{"formula": "Ni6RhGa", "sg": "C2/m", "xc": "DFT (r2SCAN)", "E_hull [meV per atom]": 72, "cohesive energy per atom [eV per atom]": 4.64, "density of states at the Fermi energy [per eV per atom]": 1.03, "γ_band [mJ/(mol K²)]": 19.44, "density [g/cm3]": 9.65}
{"formula": "AuGeTe2", "sg": "Pmm2", "xc": "r2SCAN+rVV10", "E_hull [meV per atom]": 61, "cohesive energy per atom [eV per atom]": 3.23, "density of states at the Fermi energy [per eV per atom]": 0.32, "γ_band [mJ/(mol K²)]": 3.04, "density [g/cm3]": 8.89, "energy of formation including the spin-orbit interaction [eV per atom]": -0.002}
{"formula": "Sc4BBi2", "sg": "I4/mmm", "xc": "DFT (r2SCAN)", "E_hull [meV per atom]": 7, "cohesive energy per atom [eV per atom]": 4.57, "density of states at the Fermi energy [per eV per atom]": 0.69, "γ_band [mJ/(mol K²)]": 11.34, "density [g/cm3]": 6.31, "energy of formation including the spin-orbit interaction [eV per atom]": -0.708}
{"formula": "Co3TeO8", "sg": "P63mc", "xc": "r2SCAN+U", "heat capacity at constant volume (50 K) [J/(mol K)]": 13, "heat capacity at constant volume (100 K) [J/(mol K)]": 52, "heat capacity at constant volume (200 K) [J/(mol K)]": 142, "heat capacity at constant volume (298 K) [J/(mol K)]": 203, "heat capacity at constant volume (600 K) [J/(mol K)]": 269, "heat capacity at constant volume (1000 K) [J/(mol K)]": 288}
{"formula": "potassium yttrium polyphosphate (KYP4O12)", "sg": "C2/c", "xc": "DFT (r2SCAN)", "heat capacity at constant volume (50 K) [J/(mol K)]": 50, "heat capacity at constant volume (100 K) [J/(mol K)]": 124, "heat capacity at constant volume (200 K) [J/(mol K)]": 225, "heat capacity at constant volume (298 K) [J/(mol K)]": 288, "heat capacity at constant volume (600 K) [J/(mol K)]": 382, "heat capacity at constant volume (1000 K) [J/(mol K)]": 421}
{"formula": "SrHgGeSe4", "sg": "Ama2", "xc": "r2SCAN+rVV10", "heat capacity at constant volume (50 K) [J/(mol K)]": 79.1, "heat capacity at constant volume (100 K) [J/(mol K)]": 128.8, "heat capacity at constant volume (200 K) [J/(mol K)]": 159.6, "heat capacity at constant volume (298 K) [J/(mol K)]": 167.3, "heat capacity at constant volume (600 K) [J/(mol K)]": 172.9, "heat capacity at constant volume (1000 K) [J/(mol K)]": 173.6}
{"formula": "Y3Al4Ge2", "sg": "P-62m", "xc": "DFT (r2SCAN)", "E_hull [meV per atom]": 38, "cohesive energy per atom [eV per atom]": 4.47, "density of states at the Fermi energy [per eV per atom]": 0.43, "γ_band [mJ/(mol K²)]": 9.09, "density [g/cm3]": 4.73}
{"formula": "PdPb2", "sg": "I4/mcm", "xc": "PBEsol+DMFT", "electronic specific-heat coefficient γ [mJ/(mol K²)]": 3.906, "experiment": "Sommerfeld coefficient 6.33 mJ/(mol K²) (by heat capacity, on a single crystal)"}
{"formula": "YZr2Ru", "sg": "Immm", "xc": "DFT (r2SCAN)", "E_hull [meV per atom]": 75, "cohesive energy per atom [eV per atom]": 5.73, "density of states at the Fermi energy [per eV per atom]": 0.64, "γ_band [mJ/(mol K²)]": 6.08, "density [g/cm3]": 6.99}
{"formula": "Y3MnFe8", "sg": "R3m", "xc": "DFT (r2SCAN)", "E_hull [meV per atom]": 91, "cohesive energy per atom [eV per atom]": 4.34, "density of states at the Fermi energy [per eV per atom]": 1.09, "γ_band [mJ/(mol K²)]": 31.0, "density [g/cm3]": 6.74}
{"formula": "AlBP2", "sg": "Cm", "xc": "DFT (r2SCAN)", "average linear thermal expansion coefficient at 300 K [10⁻⁶/K]": 3.365, "thermodynamic Grüneisen parameter γ_th at 300 K": 0.594, "constant-pressure heat capacity at 300 K [J/(mol K)]": 73.64, "S(298.15 K) [J/(mol K)]": 63.40}
{"formula": "δ′-NbN", "sg": "P63/mmc", "case": "at 2.5 GPa", "xc": "DFT (PBEsol)", "S(298.15 K) [J/(mol K)]": 30.32, "experiment": "NbN (phase not stated) at ambient pressure: standard entropy 8.25 cal/(mol K) (298 K)"}
{"formula": "CrZn2Al8", "sg": "C2/m", "xc": "DFT (r2SCAN)", "E_hull [meV per atom]": 56, "cohesive energy per atom [eV per atom]": 3.21, "density of states at the Fermi energy [per eV per atom]": 0.35, "γ_band [mJ/(mol K²)]": 9.0, "density [g/cm3]": 3.92}
{"formula": "GaAl2P3", "sg": "Imm2", "xc": "DFT (r2SCAN)", "lowest zone-centre optic mode frequency (negative when imaginary) [1/cm]": 130.8, "average linear thermal expansion coefficient at 300 K [10⁻⁶/K]": 3.852, "thermodynamic Grüneisen parameter γ_th at 300 K": 0.615, "constant-pressure heat capacity at 300 K [J/(mol K)]": 125.34, "S(298.15 K) [J/(mol K)]": 131.88}
{"formula": "Sr3Si5", "sg": "P-62m", "xc": "DFT (r2SCAN)", "E_hull [meV per atom]": 12, "cohesive energy per atom [eV per atom]": 4.03, "density of states at the Fermi energy [per eV per atom]": 0.35, "γ_band [mJ/(mol K²)]": 6.48, "density [g/cm3]": 3.29}
{"formula": "La6Ni2N", "sg": "P21/c", "xc": "DFT (r2SCAN)", "E_hull [meV per atom]": 15, "cohesive energy per atom [eV per atom]": 4.67, "density of states at the Fermi energy [per eV per atom]": 0.80, "γ_band [mJ/(mol K²)]": 16.92, "density [g/cm3]": 6.58}
{"formula": "MnAsS", "sg": "Pmn21", "xc": "DFT (r2SCAN)", "E_hull [meV per atom]": 219, "cohesive energy per atom [eV per atom]": 3.55, "density of states at the Fermi energy [per eV per atom]": 0.31, "γ_band [mJ/(mol K²)]": 2.22, "density [g/cm3]": 4.77}
{"formula": "amorphous Ti47Zr27Ni26", "xc": "DFT (r2SCAN)", "remark": "a learned potential made the glass", "vibrational entropy at 300 K [k_B per atom]": 4.08, "zero-point energy (ZPE) [meV per atom]": 30.9}
{"formula": "Sc6Sn2N", "sg": "Fm-3m", "xc": "PET-OMAD-S (machine-learned potential)", "lowest zone-centre optic mode frequency (negative when imaginary) [1/cm]": 109.6, "average linear thermal expansion coefficient at 300 K [10⁻⁶/K]": 11.01, "thermodynamic Grüneisen parameter γ_th at 300 K": 1.381, "constant-pressure heat capacity at 300 K [J/(mol K)]": 207.63, "S(298.15 K) [J/(mol K)]": 263.34}
{"formula": "amorphous TeO2-Li2O-ZnO (molar ratio 65:15:20)", "xc": "r2SCAN+rVV10", "remark": "a learned potential made the glass", "vibrational entropy at 300 K [k_B per atom]": 2.83, "zero-point energy (ZPE) [meV per atom]": 62.5}
{"formula": "BaGa2AlSi", "sg": "Imm2", "xc": "DFT (r2SCAN)", "E_hull [meV per atom]": 65, "cohesive energy per atom [eV per atom]": 3.57, "density of states at the Fermi energy [per eV per atom]": 0.20, "γ_band [mJ/(mol K²)]": 2.40, "density [g/cm3]": 5.01}
{"formula": "MgNb2S4", "sg": "Pnnm", "xc": "DFT (r2SCAN)", "phonon contribution to the entropy (T = 50 K) [J/(mol K)]": 6.3, "phonon contribution to the entropy (T = 100 K) [J/(mol K)]": 32.2, "phonon contribution to the entropy (T = 200 K) [J/(mol K)]": 100.1, "phonon contribution to the entropy (T = 298 K) [J/(mol K)]": 155.4, "phonon contribution to the entropy (T = 600 K) [J/(mol K)]": 268.1, "phonon contribution to the entropy (T = 1000 K) [J/(mol K)]": 355.6}
{"formula": "In2CuTiS4", "sg": "Amm2", "case": "lattice parameters set to In2CuMnS4 values", "xc": "PBEsol+DMFT", "electronic specific-heat coefficient γ [mJ/(mol K²)]": 20.744}
{"formula": "AlNbO3", "sg": "Pmn21", "xc": "r2SCAN, quasi-harmonic to first order, at constant pressure, with the electrons' part, if any", "heat capacity at constant pressure at 300 K (r2SCAN) [J/(mol K)]": 85.0}
{"formula": "BaTiN2", "sg": "P4/nmm", "xc": "PET-OMAD-S (machine-learned potential)", "lowest zone-centre optic mode frequency (negative when imaginary) [1/cm]": 107.9, "average linear thermal expansion coefficient at 300 K [10⁻⁶/K]": 8.353, "thermodynamic Grüneisen parameter γ_th at 300 K": 1.221, "constant-pressure heat capacity at 300 K [J/(mol K)]": 80.20, "S(298.15 K) [J/(mol K)]": 89.68}
{"formula": "Ag2FeTeO6", "sg": "R-3", "xc": "r2SCAN+U", "E_hull [meV per atom]": 109, "density of states at the Fermi energy [per eV per atom]": 0.60, "γ_band [mJ/(mol K²)]": 14.2, "density [g/cm3]": 7.14, "energy of formation including the spin-orbit interaction [eV per atom]": -0.877}
{"formula": "Fe2AlB2", "sg": "P4/mbm", "case": "(101)-oriented surface, t_film = 8.8 Å", "xc": "PBEsol+DMFT", "electronic specific-heat coefficient γ [mJ/(mol K²)]": 20.715}
{"formula": "amorphous Hf0.64Mg0.19Nb0.1Al0.07O1.82", "xc": "r2SCAN+rVV10", "remark": "a learned potential made the glass", "vibrational entropy at 300 K [k_B per atom]": 2.32, "zero-point energy (ZPE) [meV per atom]": 70.2}
{"formula": "Sr3SeO6", "sg": "P21/c", "xc": "DFT (r2SCAN)", "heat capacity at constant volume (50 K) [J/(mol K)]": 42, "heat capacity at constant volume (100 K) [J/(mol K)]": 95, "heat capacity at constant volume (200 K) [J/(mol K)]": 161, "heat capacity at constant volume (298 K) [J/(mol K)]": 197, "heat capacity at constant volume (600 K) [J/(mol K)]": 233, "heat capacity at constant volume (1000 K) [J/(mol K)]": 243}
{"formula": "IrVTe4", "sg": "Cm", "xc": "r2SCAN+rVV10", "E_hull [meV per atom]": 64, "cohesive energy per atom [eV per atom]": 4.14, "density of states at the Fermi energy [per eV per atom]": 0.49, "γ_band [mJ/(mol K²)]": 6.90, "density [g/cm3]": 8.26, "energy of formation including the spin-orbit interaction [eV per atom]": -0.372}
{"formula": "amorphous Ni0.5Al0.29B0.12Si0.09", "xc": "DFT (r2SCAN)", "remark": "a learned potential made the glass; some cells are partly ordered", "vibrational entropy at 300 K [k_B per atom]": 2.96, "zero-point energy (ZPE) [meV per atom]": 49.4}
{"formula": "Pd2Pt3Zn3", "sg": "Immm", "xc": "DFT (r2SCAN)", "E_hull [meV per atom]": 33, "cohesive energy per atom [eV per atom]": 4.18, "density of states at the Fermi energy [per eV per atom]": 0.37, "γ_band [mJ/(mol K²)]": 7.04, "density [g/cm3]": 14.29, "energy of formation including the spin-orbit interaction [eV per atom]": -0.454}